Calculated properties

compound  space group  system  functional  remark  electronic specific heat coefficient [mJ/(mol K²)]  lab value
Nb₅Fe  Cmmm, orthorhombic  (100) facet, 4.5 Å thick film  PBEsol+DMFT  -  21.402  -
CoSi  Pmmn, orthorhombic  -  PBEsol+DMFT  -  7.992  CoSi (P213): Sommerfeld coefficient = 1 mJ/(mol K²) (at a low temperature, from the heat capacity, on a single crystal)
Ni₃RhAg₂Cu₆  I4mm, tetragonal  -  PBEsol+DMFT  -  51.22  -
HfNiCuAl  P-3m1  -  PBEsol+DMFT  -  5.128  -
V₃AsN  Cmcm, orthorhombic  -  PBEsol+DMFT  -  12.905  -
MoAu₄  R3̄m, rhombohedral  -  PBEsol+DMFT  -  7.585  -
CoPdNi₄  P4mm, tetragonal  -  PBEsol+DMFT  -  151.08  -
VMn₂Ge  P4/mmm, tetragonal  +2.4% (100) biaxial strain  PBEsol+DMFT  -  19.228  -
PtNiAl₂  Cm, monoclinic  -  PBEsol+DMFT  -  2.072  -
Hf₂Ir₂Co₂GaAl  P4̄m2, tetragonal  -0.8% (001) biaxial strain  PBEsol+DMFT  -  37.576  -
MgNbCu₄  F4̄3m, cubic  -  PBEsol+DMFT  -  15.216  -
TiAu₅  Cmmm, orthorhombic  -  PBEsol+DMFT  -  19.308  -
ErCr₂Ga₂  I4/mmm, tetragonal  -  PBEsol+DMFT  -  14.220  -
CaRh₂Al₂  P4/nmm, tetragonal  -  PBEsol+DMFT  -  4.140  -
Ti₄SiN₂  Cmcm, orthorhombic  -  PBEsol+DMFT  -  10.647  -
Ni₃Pb  Pm3̄m, cubic  -  PBEsol+DMFT  -  9.452  -
TiCrAs  P6̄2m, hexagonal  -  PBEsol+DMFT  -  5.811  -
MoSiO₂  P3m1, trigonal  under an applied pressure of 1 GPa  PBEsol+DMFT  -  3.244  -
V₂AlC MAX phase  P6₃/mmc, hexagonal  -0.5% (112̄0) biaxial strain  PBEsol+DMFT  -  7.028  unstrained V2AlC (MAX phase, P63/mmc): Sommerfeld coefficient = 9.08 mJ/(mol K²) (low-temperature heat capacity)
VFe₃  Pm3̄n, cubic  -  PBEsol+DMFT  -  81.84  -
IrCo  -  thin film exposing the (010) face, film thickness ca. 8 Å, {0001} surface in the underlying hexagonal setting  PBEsol+DMFT  -  16.202  -
LaFeGa₅  P4/mmm, tetragonal  -  PBEsol+DMFT  not the ground state  10.038  -
CoPdB₂  P2₁/c, monoclinic  uniaxial strain ∥ [010]: +2%  PBEsol+DMFT  -  7.704  -
ZrRuNiIn  F-43m  -  PBEsol+DMFT  -  9.260  -
Sr2RuRhGe2  P-4m2  -  PBEsol+DMFT  -  8.160  -
TiB  Cmcm, orthorhombic  -  PBEsol+DMFT  -  2.690  TiB (Pnma): Sommerfeld coefficient = 2.96 mJ/(mol K²)
Fe₅Ir  Amm2, orthorhombic  [100], [001] shear strain component = +0.75%  PBEsol+DMFT  -  26.868  -
L12 TaRh₃  Pm3̄m, cubic  -  PBEsol+DMFT  -  5.328  -
RhNiCu₄  P4/mmm, tetragonal  (110) facet, 3.6 Å thick film  PBEsol+DMFT  -  37.398  -
NbSnS2Se2  R3m  at 3 GPa  PBEsol+DMFT  -  10.632  -
VSn₂S₃Se₃  R3, rhombohedral  -  PBEsol+DMFT  -  9.450  -
Ti₄CoCu₃  P4mm, tetragonal  -  PBEsol+DMFT  -  19.488  -